Calculated properties

With r2SCAN, we obtain for CoCr<sub>2</sub>SeS<sub>3</sub> [Imm2, orthorhombic] (absolute temperature 600 K) a median heat-carrier MFP of 75 nm, a κ-weighted median phonon speed of 3.1 km/s and a median heat-carrier lifetime of 20 ps.
With r²SCAN+DMFT at 600 K with a fixed double counting, we obtain for iron cobalt palladium germanide (FeCoPd<sub>3</sub>Ge<sub>3</sub>) [P-31m, trigonal] (double counting: fixed, bands: r2scan, kelvin: 600) a relative DMFT spectral weight of the magnetic ions at the poorer gap edge (taken as 0 for no gap or a gap set by a wide band) of 0.00 %.
Calculations on intermetallic Fe<sub>4</sub>Co<sub>4</sub>Ni<sub>5</sub> [I4/m, tetragonal] with r2SCAN yield a stiffness matrix element C<sub>11</sub> of 270 GPa, a stiffness matrix element C<sub>12</sub> of 175 GPa, a stiffness matrix element C<sub>13</sub> of 171 GPa, a stiffness matrix element C<sub>33</sub> of 251 GPa, a stiffness matrix element C<sub>44</sub> of 138 GPa and a stiffness matrix element C<sub>66</sub> of 114 GPa.
With SevenNet-0+D3(BJ) (machine-learned potential), we obtain for C<sub>5</sub>H<sub>13</sub>Cl<sub>3</sub>N<sub>2</sub>Mg [P2<sub>1</sub>, monoclinic] a min. optical phonon freq. at Γ (imag. as negative) of 36.45 cm-1.
With r2SCAN, we obtain for intermetallic CaYAg<sub>2</sub> [P4/mmm, tetragonal] a minimum yttrium–silver bond distance d<sub>min</sub> of 3.08 Å and a minimum calcium–silver bond distance d<sub>min</sub> of 3.26 Å.
Calculations on CuHg<sub>2</sub>GaSe<sub>2</sub>S<sub>2</sub> [Fmm2, orthorhombic] ((1+1) SL) with SevenNet-0 (machine-learned potential) yield a bulk elastic modulus of 52 GPa.
With r2SCAN, we obtain for half-Heusler ScPdSb a shear modulus of 50.6 GPa, a Young's modulus of 132 GPa, a Poisson coefficient of 0.30, a ρ<sub>calc</sub> of 7.11 g/cm^3, a bulk modulus of 109 GPa and a universal anisotropy index A^U of 0.22.
With r²SCAN with HSE06 band edges, we obtain for a V<sub>3</sub>Pd contact on Ga<sub>2</sub>AsP(001) (remark: this method failed its lab check) an n-SBH of 1.20 eV and a p-SBH of 0.60 eV.
With r²SCAN+rVV10, we obtain for potassium thiobenzoate [C2/c, monoclinic] a c-axis hole effective mass of 7.2 m_e.
With PET-OMat-S (machine-learned potential), we obtain for ScPS [P4/nmm, tetragonal] an atomic volume of 16.7 Å^3/atom.
With r2SCAN, we obtain for NiIr3Si2 [P-4m2] a number of 3d electrons per nickel atom in filled states of 8.9, a Ni 3d-band center vs. E<sub>F</sub> (occupied states) of -1.84 eV, a number of 5d electrons per iridium atom in filled states of 8.1, an Ir 5d-band center vs. E<sub>F</sub> (occupied states) of -3.06 eV, a number of 3p electrons per silicon atom in filled states of 2.8 and a Si 3p-band center vs. E<sub>F</sub> (occupied states) of -4.85 eV.
With r2SCAN, we obtain for intermetallic TaMo<sub>2</sub> [I4/mmm, tetragonal] a reflectivity (450 nm) of 59 %, a reflectivity (550 nm) of 54 %, a reflectivity (633 nm) of 57 % and a reflectivity (650 nm) of 58 %.
Calculations on intermetallic La<sub>3</sub>Rh<sub>2</sub>Pd<sub>2</sub>Sn<sub>4</sub> [Immm, orthorhombic] with r2SCAN yield a number of 4d electrons per palladium atom in filled states of 9.3, a Pd 4d-band center vs. E<sub>F</sub> (occupied states) of -3.07 eV, a number of 5s electrons per tin atom in filled states of 1.3, a Sn 5s-band center vs. E<sub>F</sub> (occupied states) of -7.75 eV, a number of 5p electrons per tin atom in filled states of 2.8 and a Sn 5p-band center vs. E<sub>F</sub> (occupied states) of -2.57 eV.
Calculations on cesium titanium bromide (CsTiBr<sub>4</sub>) [C2/c, monoclinic] with r²SCAN+U+rVV10 yield an electron density-of-states effective mass of 11 m_e, an electron effective density of states (Nc) at 300 K of 9.4e+20 per cm³, a splitting between the lowest CB and the next like-spin CB of 0.00 eV, a separation between the spin-up and spin-down conduction band minima of 0.66 eV, a valence-band hole effective mass of 5.6 m_e and a m<sub>dh</sub>* of 7.6 m_e.
With PBEsol+DMFT, we obtain for Co<sub>Cr</sub> in intermetallic CrPt<sub>2</sub>Ni [P4/mmm, tetragonal] (1-in-8 replacement) a max. long-lived d moment (PM state) of 3.495 μ_B and a maximum equal-time d-shell moment of 3.742 μ_B.
Calculations on RhPSe [Pbca, orthorhombic] with HSE06 yield a calculated energy band gap of 1.53 eV.
Calculations on the (11-20) facet of hafnium nickel aluminum antimonide (Hf<sub>6</sub>NiAlSb) [P-6, hexagonal] (without spin polarization) with r2SCAN yield a specific surface energy of 1.93 J m-2.
Calculations on intermetallic CrIr [Cmmm, orthorhombic] with r2SCAN yield a magnetization M of 0.00 μB/atom.
Calculations on holes in the valence band of Ca<sub>2</sub>Bi<sub>2</sub>O<sub>2</sub>Se<sub>3</sub> [C2/m, monoclinic] with r²SCAN + spin-orbit coupling (remark: The undoped crystal's own electrons and holes change the coefficient by 10 μV/K or more up to 10¹⁸ per cm³ at 900 K, and the second set's often at heavier doping and lower temperature too. Those values hang on the gap, and on giving electrons and holes the same relaxation time. r2SCAN usually makes a gap too narrow. HSE06 gives these bands a gap of 0.97 eV) yield a 300 K Seebeck coefficient when doped to 1e+18 carriers per cubic centimeter of 379 uV/K, a 300 K Seebeck coefficient when doped to 1e+19 carriers per cubic centimeter of 193 uV/K, a 300 K Seebeck coefficient when doped to 1e+20 carriers per cubic centimeter of 81 uV/K and a 300 K Seebeck coefficient when doped to 1e+21 carriers per cubic centimeter of 30 uV/K.
Calculations on rhombohedral gadolinium oxide fluoride (absolute temperature 600 K) with r2SCAN yield a phonon thermal conductivity along the a axis of 3.9 W/m-K, a κ<sub>L</sub> along b of 3.9 W/m-K and a lattice thermal conductivity along the c axis of 2.5 W/m-K.
Calculations on spinel zinc thiochromite [Fd-3m, cubic] with SCAN yield an atomic volume of 17.8 Å^3/atom. In experiments on it, the volume is 17.72 Å³/atom (diffraction).
Calculations on BaCo<sub>2</sub>Si<sub>2</sub>O<sub>7</sub> [C2/c, monoclinic] with r²SCAN+U yield a number of 2p electrons per oxygen atom in filled states of 5.2 and a centroid of the occupied O 2p PDOS (E<sub>VBM</sub> = 0) of -3.47 eV.
Calculations on intermetallic AgZn<sub>3</sub> [P-6m2, hexagonal] with r2SCAN yield a shear modulus of 38 GPa and a Young's modulus of 100 GPa.
Calculations on KHSe [R3m, rhombohedral] with HSE03 yield a min. optical phonon freq. at Γ (imag. as negative) of 80.31 cm-1.